First-principles data

Compound	Symmetry	experimental value	Functional	Remark	Result
Ba2RuInO6	Fm-3m	-	HSEsol	not the ground state	lowest q = 0 optical phonon frequency ν$_{opt}$ (minus sign if imaginary) 76.87 cm⁻¹
Tl$_{4}$MgNi$_{4}$O$_{12}$	No. 1	-	r2SCAN+U	-	computed E$_{g}$ (direct) 0.71 eV; computed energy gap including spin-orbit interaction 0.55 eV
CsK$_{2}$MnCl$_{6}$	No. 14	-	r2SCAN+U+rVV10	-	energy above hull (E$_{hull}$) 63 meV per atom; density 2.68 g/cm³
B2 potassium chloride	No. 221	-	r2SCAN+rVV10	-	d$_{NN}$(K–Cl) 3.23 Å
Fr2TmAgCl6	Fm-3m	-	r2SCAN+rVV10	4f levels left out	computed E$_{g}$ (direct) 4.70 eV; computed energy gap including spin-orbit interaction 4.20 eV; computed smallest direct gap including spin–orbit coupling (SOC) 4.65 eV
Y$_{2}$Co$_{2}$O$_{5}$	No. 84	-	HSE06	-	magnetic moment per atom 0.22 μB per atom
K$_{3}$Yb(PO$_{4}$)$_{2}$	No. 12	K3Yb(PO4)2 (P21/m): saturation moment per atom 0.1304 μB (powder, in a saturating field, 1.8 K, saturation of M(H) at 5-7 T)	r²SCAN	-	magnetization 0.056 T
Ag$_{2}$CdSnS$_{4}$	No. 6	-	r2SCAN+rVV10	-	imaginary part of the interband dielectric function at 3 eV 3.3; imaginary part of the interband dielectric function at 5 eV 6.0